Simulation summary

Within DFT (PBEsol), zircon (ZrSiO4) (at 5 GPa) is found to have a length of lattice vector a of 6.563 Å, a lattice parameter c of 5.957 Å, a density ρ of 4.746 g/cm^3, an average nearest-neighbor distance of 1.705 Å, a distance from silicon to the closest atom in its first coordination shell of 1.625 Å and a distance from Si to its farthest first-shell neighbor of 1.625 Å. Measurements on ZrSiO4 (zircon, I41/amd) find a = 6.604, c = 5.979 Å (powder, synthetic, undoped, X-ray diffraction). Measurements on ZrSiO4 (zircon, I41/amd) at ambient pressure find a density of 4.56 g/cm³ (theoretical density).
CO2 in No. 5 was studied in DFT (PBEsol), where its length of lattice vector a equals 6.047 Å, its b equals 9.978 Å, its lattice parameter c equals 4.000 Å, its density ρ equals 2.658 g/cm^3, its average nearest-neighbor distance equals 1.386 Å and its conventional-cell β equals 114.3 °. Experiment gives CO2 (solid, Pa-3) a density of 1.56 g/cm³ (solid).
TaGa3 in I4/mmm was studied in DFT (PBEsol), where its length of lattice vector a equals 3.776 Å, its lattice parameter c equals 8.634 Å, its density ρ equals 10.52 g/cm^3, its average nearest-neighbor distance equals 2.670 Å, its distance from tantalum to the closest atom in its first coordination shell equals 2.670 Å and its distance from Ta to its farthest first-shell neighbor equals 2.868 Å. Measurements on it find a = 3.79, c = 8.94 Å (diffraction).
Within PBE+U, CsHgNiF6 in No. 74 is found to have a length of lattice vector a of 7.706 Å, a b of 7.751 Å and a lattice parameter c of 10.43 Å.
Within DFT (PBEsol), NbWMo in No. 107 is found to have a length of lattice vector a of 3.176 Å, a lattice parameter c of 9.575 Å, a density ρ of 12.82 g/cm^3 and an average nearest-neighbor distance of 2.734 Å.
Within DFT (PBEsol), antifluorite Mg2Ge in Fm-3m (at 1.5 GPa) is found to have a length of lattice vector a of 6.306 Å, a density ρ of 3.212 g/cm^3, an average nearest-neighbor distance of 2.730 Å, a distance from magnesium to the closest atom in its first coordination shell of 2.730 Å, a distance from Mg to its farthest first-shell neighbor of 2.730 Å and a dilatation ΔV/V of -2.656 %. Experimentally, Mg2Ge (Fm-3m) at ambient pressure has a = 6.39 Å. Experimentally, Mg2Ge (antifluorite, Fm-3m) at ambient pressure has a density of 3.08 g/cm³.
Within DFT (PBEsol), rock-salt SrTe in No. 225 (+1.2% biaxial strain in the (111) plane) is found to have a length of lattice vector a of 6.635 Å, a density ρ of 4.896 g/cm^3, an average nearest-neighbor distance of 3.317 Å, a distance from strontium to the closest atom in its first coordination shell of 3.317 Å, a distance from Sr to its farthest first-shell neighbor of 3.317 Å and a (111) out-of-plane strain of -1.121 %. Experimentally, unstrained SrTe (rock salt, Fm-3m) has a = 6.65 Å. Experimentally, unstrained SrTe (rock-salt, Fm-3m) has a density of 4.83 g/cm³.
Ti in No. 225 was studied in DFT (PBEsol), where its length of lattice vector a equals 4.056 Å, its density ρ equals 4.765 g/cm^3 and its average nearest-neighbor distance equals 2.868 Å. In the lab, Ti (fcc, Fm-3m) shows a = 4.116 Å (film, nanostructure, nanocrystalline, ECR plasma sputtered on NaCl, X-ray and electron diffraction). In the lab, Ti (α, hexagonal close-packed, P63/mmc) shows a density of 4.51 g/cm³ (298 K).
Within DFT (PBEsol), zinc-blende GaP in F-43m (at 2 GPa) is found to have a length of lattice vector a of 5.395 Å, a density ρ of 4.259 g/cm^3, an average nearest-neighbor distance of 2.336 Å, a distance from phosphorus to the closest atom in its first coordination shell of 2.336 Å, a distance from P to its farthest first-shell neighbor of 2.336 Å and a dilatation ΔV/V of -2.196 %. Measurements on GaP (cubic, F-43m) at ambient pressure find a = 5.451 Å (300 K). Measurements on GaP (zincblende, F-43m) at ambient pressure find a density of 4.13 g/cm³ (300 K).
MoP in P-6m2 (at 4 GPa) was studied in DFT (PBEsol), where its length of lattice vector a equals 3.185 Å, its lattice parameter c equals 3.163 Å, its density ρ equals 7.584 g/cm^3, its average nearest-neighbor distance equals 2.425 Å, its distance from molybdenum to the closest atom in its first coordination shell equals 2.425 Å and its distance from Mo to its farthest first-shell neighbor equals 2.425 Å. When MoP (WC type, P-6m2) at ambient pressure is measured, a = 3.23, c = 3.2 Å. When MoP (hexagonal, P-6m2) at ambient pressure is measured, the density is 7.34 g/cm³ (298 K).
Within DFT (PBE), MgCd2Zn3O6 in No. 5 is found to have a length of lattice vector a of 10.67 Å, a b of 4.787 Å and a lattice parameter c of 6.759 Å.
Within DFT (PBEsol), LaCo2B2 in I4/mmm (+2% uniaxial strain along [001]) is found to have a length of lattice vector a of 3.543 Å, a lattice parameter c of 10.34 Å, a density ρ of 7.126 g/cm^3, an average nearest-neighbor distance of 2.183 Å, a distance from lanthanum to the closest atom in its first coordination shell of 3.042 Å and a distance from La to its farthest first-shell neighbor of 3.543 Å. Measurements on unstrained LaCo2B2 (ThCr2Si2 type, I4/mmm) find a = 3.61, c = 10.2 Å (polycrystal, powder X-ray diffraction).
Within DFT (PBEsol), C49 TiSi2 in No. 63 is found to have a length of lattice vector a of 3.517 Å, a b of 13.35 Å, a lattice parameter c of 3.556 Å, a density ρ of 4.139 g/cm^3 and an average nearest-neighbor distance of 2.486 Å. In experiments on it, the density is 3.9 g/cm³ (C49). In experiments on TiSi2 (Cmcm), a = 3.55, b = 13.49, c = 3.55 Å (film, X-ray diffraction, on the paper's own axes).
beta-PbO2 in P42/mnm (at 6 GPa) was studied in DFT (r2SCAN), where its length of lattice vector a equals 4.901 Å, its lattice parameter c equals 3.404 Å, its density ρ equals 9.715 g/cm^3, its average nearest-neighbor distance equals 2.126 Å, its distance from lead to the closest atom in its first coordination shell equals 2.126 Å and its distance from Pb to its farthest first-shell neighbor equals 2.166 Å. As measured, PbO2 (P42/mnm) at ambient pressure has a density of 9.3 g/cm³. As measured, PbO2 (plattnerite, P42/mnm) at ambient pressure has a = 4.952, c = 3.386 Å.
Within DFT (PBE), NiPt in No. 156 (+1.6% biaxial strain in the (11-20) plane) is found to have a length of lattice vector a of 2.732 Å, a lattice parameter c of 13.06 Å, a density ρ of 15.19 g/cm^3, an average nearest-neighbor distance of 2.595 Å, a distance from nickel to the closest atom in its first coordination shell of 2.479 Å and a distance from Ni to its farthest first-shell neighbor of 2.732 Å.
TiAl in No. 164 was studied in DFT (PBEsol), where its length of lattice vector a equals 2.924 Å, its lattice parameter c equals 8.877 Å, its density ρ equals 3.781 g/cm^3 and its average nearest-neighbor distance equals 2.774 Å. In experiments on TiAl (P4/mmm), the density is 3.8 g/cm³ (stoichiometric binary).